DFT results

According to a hydrogen-like model (on r2SCAN's band mass), the magnesium interstitial in cubic tin disulfide (SnS2) (space group Fd-3m) (remark: a hydrogen-like estimate) has a min(ET − EV, EC − ET) for the deepest defect level of 0.17 eV. At the r2SCAN with HSE06's shift level, a-Ge17As6Te20Se57 (at.%) (remark: a learned potential made the glass) shows a refractive index at 1550 nm of 2.829. At the r2SCAN+U level, Ni2SiO4 (space group Fd-3m) (remark: without LO-TO splitting) shows a top zone-centre optical mode of 838 1/cm. When it is measured, the highest zone-centre phonon is 848 cm⁻¹ (Raman). At the DFT-HSE06 level, monoclinic titanium trisulfide (TiS3) (space group P21/m) shows a cell volume per atom of 19.9 A^3/atom. In the lab, it shows a volume of 18.12 Å³/atom (293 K, diffraction). At the DFT-HSE06 level, rhombohedral CsClF2 (space group R-3m) (remark: doubtful: it relaxed to a cell whose proportions differ from the given one's by over 8%) shows a calculated Eg^dir of 5.742 eV and a harmonic average of the effective mass of holes over crystal directions of 4.777 m0. At the DFT (LDA) level, the rhombohedral SrPdGa2 (11-20) surface (space group R-3m) (6.5 Å film) shows an electronic density of states near the Fermi level (within about 0.2 eV) of 0.829 states/eV per atom. According to r2SCAN+rVV10 shifted to the HSE06 gap, rhombohedral Tl4Sm3ErS8 (space group R-3m) has a static refractive index n(0) of 2.59, an optical permittivity ε_opt of 6.70, a refractive index at 589 nm of 2.77, a birefringence Δn at long wavelengths of 0.058, a birefringence at a wavelength of 589 nm of 0.074 and an absorption threshold for vertical transitions at α = 1 μm⁻¹ of 3.07 eV. At the r2SCAN shifted to the HSE06 gap level, LiCa4B3N6 (space group Im-3m) shows an absorption threshold for vertical transitions at α = 10 μm⁻¹ of 4.76 eV, a direct absorption coefficient at 589 nm of 0.00 per μm and an ideal solar cell efficiency η (thickness L = 0.5 μm, direct absorption) of 0.0 %.